| crystal | space group | theory | B0 (AFQMC) [GPa] | V0 (AFQMC) [Å³/atom] | AFQMC volume correction [%] | observed |
|---|---|---|---|---|---|---|
| NaCdAs | P4/nmm, #129 | AFQMC on the volume (with the RPA's size correction) | 38.3 | 23.46 | -0.6 | NaCdAs (Pnma): volume 22.71 Å³/atom (diffraction) |